Simulation summary

1. Ca<sub>4</sub>MgTe<sub>5</sub> (No. 166), (10-110) face, terminated by Ca<sub>4</sub>MgTe<sub>5</sub> over Ca<sub>4</sub>MgTe<sub>5</sub>, from the bulk band edges: r²SCAN+rVV10 surface electron affinity 2.81 eV
2. V<sub>2</sub>FeGe (No. 11): r2SCAN net magnetic moment 0.56 μB/atom
3. V5W3O20 (P1): HSE06 computed band gap 1.76 eV
4. ZrMnP (No. 189): r2SCAN net magnetic moment 0.00 μB/atom; vs measured: ZrMnP (orthorhombic TiNiSi-type, Pnma): saturation moment per atom 0.6 μB (2 K, magnetometry)
5. La<sub>2</sub>YO<sub>3</sub> (No. 164): r2SCAN reflectance (450 nm) 44 %, reflectance (550 nm) 74 %, reflectance (633 nm) 75 %, reflectance (650 nm) 75 %
6. AlSbO4 (Cmmm), temperature: 300: Boltzmann equation in r²SCAN mean lattice thermal conductivity at 300 K by the Boltzmann equation in r2SCAN 44.94 W/(m K), lattice thermal conductivity in its worst direction at 300 K by the Boltzmann equation in r2SCAN 28.49 W/(m K), ratio of the best direction's lattice thermal conductivity to the worst's at 300 K by the Boltzmann equation in r2SCAN 2.06, mean width of the phonons, as a share of their frequency, at 300 K by the Boltzmann equation in r2SCAN 0.75 %, share of the lattice thermal conductivity that is tunnelling between modes at 300 K by the Boltzmann equation in r2SCAN 0.61 %
7. Pm-3m HfRu(100) on Pmn21 AgCu2PS4(110): r²SCAN+rVV10 shortest distance across 2.48 Å, interface dipole -0.243 eV
8. Na<sub>2</sub>YBiSe<sub>4</sub> (No. 10), in the Na<sub>2</sub>AcBiSe<sub>4</sub> lattice: MACE-MPA-0 (machine-learned potential) lowest optical phonon at the zone centre (negative if imaginary) 17.48 cm⁻¹
9. NaCuSb<sub>2</sub> (No. 33): HSE06 computed band gap 0.69 eV
10. PdSe (palladium(II) selenide) (No. 166): r2SCAN computed band gap 0.00 eV; vs measured: PdSe (B34, P42/m): band gap 0.2 eV (polycrystal, thermal gap, n-type)
11. Sc<sub>5</sub>Al (No. 65): r2SCAN nearest neighbours (Sc–Sc) 3.12 Å, nearest neighbours (Sc–Al) 3.13 Å
12. Sc<sub>2</sub>Rh<sub>5</sub>InB<sub>2</sub> (No. 127): r2SCAN bulk modulus 200 GPa
13. La<sub>3</sub>Pt<sub>8</sub>Ni (No. 166), Y<sub>La</sub> center (20-fold site), 1/12 substitution: SOGGA (remark: doubtful: it includes the strain energy of another functional's geometry) substitution energy 0.42 eV
14. merwinite (tricalcium magnesium disilicate), (100) face, terminated by O (out of CaO<sub>2</sub>) over CaO (out of CaO<sub>2</sub>) and Si: r2SCAN surface energy 1.19 J/m2
15. MgSeO3 (Pnma): r2SCAN computed band gap 4.66 eV
16. BaCdTe<sub>2</sub> (No. 156): r²SCAN+rVV10 bulk modulus 32 GPa
17. RuPt (No. 59): r2SCAN plasma frequency 7.04 eV, rms Fermi velocity 5.68 ×10⁵ m/s, resistivity times mean free path 6.06 ×10⁻¹⁶ Ω m², lowest plasma frequency 5.48 eV, highest plasma frequency 7.82 eV, resistivity times mean free path along best axis 4.82 ×10⁻¹⁶ Ω m²
18. Zr<sub>3</sub>AuC<sub>2</sub> (No. 194): r2SCAN resistivity times mean free path along worst axis 30.5 ×10⁻¹⁶ Ω m², spin polarisation of current 8 %
19. Au (001)/WO<sub>3</sub> (010) (monoclinic tungsten trioxide type): r²SCAN+rVV10 (remark: this method failed a lab check: a work of adhesion's change between two substrates) work of separation 0.460 J/m², work of adhesion (at most twice the metal's surface energy) 0.463 J/m², contact angle 132 degrees
20. wolframite-type ScNbO4 (P2/c), interstitial Sc, in the growth that favours it most: r²SCAN with HSE06 band edges formation energy with Fermi level at valence band top (charge +3) -8.05 eV, formation energy with Fermi level at valence band top (charge +2) -4.40 eV, formation energy with Fermi level at valence band top (charge +1) -0.38 eV, formation energy with Fermi level at valence band top (charge 0) 3.93 eV
21. PbCl2-type thorium disulfide: r2SCAN highest phonon frequency 343 cm-1, highest longitudinal phonon frequency at gamma 343 cm-1, mean phonon frequency 186 cm-1, Debye temperature of the mean phonon frequency 357 K, widest phonon gap 0 cm-1, zero point energy 34.6 meV/atom; vs measured: Debye temperature 380 K (PbCl2 type, calorimetric, derived from heat capacity at 51 to 298 K)
22. monolayer Sb2Te3 on RhTe2: r²SCAN+rVV10 unrelaxed work of separation 0.339 J/m², spacing 3.311 Å, work function of the contact 5.059 eV, change of vacuum level on adding the sheet -0.355 eV
23. BaSrMg<sub>2</sub> (No. 225): r2SCAN bulk modulus 19 GPa
24. CuNi<sub>2</sub>SbO<sub>6</sub> (No. 1): r²SCAN+U energy above hull 74 meV/atom, density 6.39 g/cm³, formation energy with spin-orbit coupling -1.188 eV/atom
25. amorphous Ga39Sn39Zn22 oxide: r²SCAN+rVV10 (remark: a learned potential made the glass) mean Born charge (Ga) 3.03 e, mean Born charge (O) -2.05 e, mean Born charge (Sn) 4.04 e, mean Born charge (Zn) 2.23 e
26. Zn<sub>3</sub>Bi<sub>2</sub> (No. 164): PBEsol computed band gap 0.00 eV
27. Pd<sub>5</sub>AuP (No. 123): r2SCAN interband ε2 (3 eV) 13, interband ε2 (5 eV) 6.0
28. famatinite (Cu<sub>3</sub>SbS<sub>4</sub>): PBEsol density 4.83 g/cm³, energy above competing phases 22 meV/atom, states at Fermi level 0.25 per eV per atom; vs measured: density 4.687 g/cm³ (famatinite, 299 K, X-ray density)
29. Mg<sub>2</sub>ZnTe<sub>3</sub> (No. 9), Zn<sub>Te</sub> center, Wyckoff position 4a (0.38, 0.08, 0.14): DD-RSH-CAM transition level above valence band (+2/+1) 1.60 eV, transition level below conduction band (+2/+1) 1.94 eV, transition level above valence band (+1/0) 1.70 eV, transition level below conduction band (+1/0) 1.84 eV, transition level above valence band (0/-1) 2.49 eV, transition level below conduction band (0/-1) 1.05 eV
30. millerite-type nickel selenide, (11-20) face, slab: large: r2SCAN adsorption energy of COOH by r2SCAN -0.71 eV, adsorption energy of HCOO by r2SCAN -1.74 eV, adsorption energy of COOH less that of HCOO by r2SCAN 1.030 eV
31. LaTaO<sub>4</sub> (001)/AlN (11-20): r²SCAN+rVV10 work of separation 1.61 J/m², shortest distance across 1.77 Å, interface dipole -0.901 eV
32. Ba<sub>2</sub>RhAgIn<sub>6</sub> (No. 164): r2SCAN plasma frequency 3.80 eV, rms Fermi velocity 5.14 ×10⁵ m/s, resistivity times mean free path 18.5 ×10⁻¹⁶ Ω m², lowest plasma frequency 3.17 eV, highest plasma frequency 4.07 eV, resistivity times mean free path along best axis 16.8 ×10⁻¹⁶ Ω m²